Calculated properties

Within r²SCAN with the coupling to phonons, B₄Rh₄Y (No. 86) is found to have a Sommerfeld coefficient γ (r2SCAN, SOC-corrected where applicable) of 6.35 mJ/(mol K²). In the lab, B4Rh4Y (CeCo4B4 type, P42/nmc) shows a Sommerfeld coefficient of 21.96 mJ/(mol K²) (heat capacity).
ScS (P63/mmc) was studied in r²SCAN with the coupling to phonons, where its Sommerfeld coefficient γ (r2SCAN, SOC-corrected where applicable) equals 2.40 mJ/(mol K²). When ScS (Fm-3m) is measured, the Sommerfeld coefficient is 5.16 mJ/(mol K²) (below 9 K, from the specific heat, on a polycrystal).
GePdSc (No. 189) was studied in r²SCAN with the coupling to phonons, where its Sommerfeld coefficient γ (r2SCAN, SOC-corrected where applicable) equals 7.44 mJ/(mol K²). Experiment gives it a Sommerfeld coefficient of 6.39 mJ/(mol K²) (from 1 to 5 K, from the heat capacity, on a polycrystal).
Within r²SCAN with the coupling to phonons, B₂Nb (No. 166) is found to have a Sommerfeld coefficient γ (r2SCAN, SOC-corrected where applicable) of 0.83 mJ/(mol K²). Experiment gives B2Nb (P6/mmm) a Sommerfeld coefficient of 2.22 mJ/(mol K²) (roughly, below 10 K, by relaxation calorimetry, on a polycrystal).
fcc Ir (Fm-3m) was studied in Eliashberg theory (on r²SCAN's linear response, with PBEsol's spin-orbit correction), where its Sommerfeld coefficient γ (r2SCAN, SOC-corrected where applicable) equals 2.93 mJ/(mol K²), its Tc (anisotropic Eliashberg, r2SCAN, any SOC correction included) equals 0.7 K, its λ equals 0.431, its Tc (iso. Eliashberg, r2SCAN, incl. any SOC correction) equals 0.6 K, its clean-limit λL (r2SCAN, SOC-corrected where applicable) equals 23 nm and its ξ0 (clean limit, r2SCAN + any SOC correction) equals 1302 nm. When Ir (Fm-3m) is measured, the Sommerfeld coefficient is 3.1 mJ/(mol K²) (fcc) and the electron–phonon coupling constant is 0.33 (by McMillan's formula, from Tc and Debye temperature, assuming mu* = 0.13).